Simulation summary

Task: estimate the r²SCAN+U result for the (110) face of SrLaCrO4 (strontium lanthanum chromium oxide) (I4mm) (top layer a half layer of O, then SrLaCrO2).
Answer: surface formation energy 1.3 J/m^2

Task: estimate the DFT (r2SCAN) result for Mn3Co4Sb (manganese cobalt antimonide) (I4/mmm).
Answer: Co local moment 1.18 μ_B and Sb local moment -0.05 μ_B

Q: What does RPA+ on HSE06's orbitals give for N migration by the interstitial mechanism in Y2O3 (bixbyite, charge -3) (remark: In r2SCAN a form with the displaced host atom further from the guest, or the host further rearranged, lies up to 0.3 eV below the lowest compact form; this method missed its lab check)?
A: The activation energy for 3D migration is 2.15 eV.

Experiment gives V2O5 (Pmmn) a surface electron affinity of 6.46 eV.
Q: What does r²SCAN+rVV10 give for the (001) surface of V2O5 (P4/n)?
A: The surface ionization potential (semilocal DFT) is 8.64 eV and the CBM depth below vacuum (semi-local functional) is 7.00 eV.

Task: estimate the DFT (LDA) result for Ta2Li intermetallic (P2_1/m).
Answer: average volume per atom 17 A^3/atom

Q: What does r²SCAN+U give for CrTi2V2O8 (chromium titanium vanadium oxide) (P1)?
A: The average volume per atom is 10 A^3/atom.

Task: estimate the r²SCAN+U result for NH4NaMnP2O7·3H2O (Cc).
Answer: stiffness coefficient c44 21.9 GPa, stiffness coefficient c55 28.3 GPa, stiffness coefficient c66 28.2 GPa, stiffness coefficient c15 -2.5 GPa, stiffness coefficient c25 -2.1 GPa and stiffness coefficient c35 -0.6 GPa

As measured, C4H6N2O6 (P-1) has a volume of 9.17 Å³/atom (150 K, diffraction).
Task: estimate the r²SCAN+rVV10 result for C4H6N2O6 (P-1).
Answer: average volume per atom 9 A^3/atom

Task: estimate the DFT (r2SCAN) result for VSbO4 (I4_1md).
Answer: stiffness coefficient c11 464 GPa, stiffness coefficient c12 16.4 GPa, stiffness coefficient c13 144 GPa, stiffness coefficient c33 442 GPa, stiffness coefficient c44 108 GPa and stiffness coefficient c66 48.6 GPa

Q: What does DFT (r2SCAN) give for LaMgCuGa intermetallic (F-43m)?
A: The real permittivity ε′ at 633 nm is -8.2 and the imaginary part of the dielectric function at 633 nm is 22.

Task: estimate the r²SCAN+rVV10 result for K4Sr28Sn11Bi28 (P23) (temperature: 300).
Answer: lattice thermal conductivity along the most conductive direction at room temperature (BTE, r2SCAN) 0.29 W/m·K, directionally averaged lattice thermal conductivity κl at room temperature for a monoisotopic composition (Peierls–Boltzmann equation, r2SCAN) 0.29 W/m·K, proportion of heat-carrying phonon scattering due to four-phonon interactions in an r2SCAN BTE calculation at room temperature 8.6 %, Λ50 at room temperature (phonon BTE, r2SCAN) 19.3 nm, κ_lat along the a axis at room temperature from the phonon Boltzmann equation in r2SCAN 0.29 W/m·K and lattice thermal cond. κ_latt ∥ b (T = 300 K, r2SCAN, Boltzmann eq.) 0.29 W/m·K

Task: estimate the DFT (r2SCAN) result for Ba2Sr3O(O2)4 (C2).
Answer: shear elastic modulus 37 GPa and modulus of elasticity in tension 96 GPa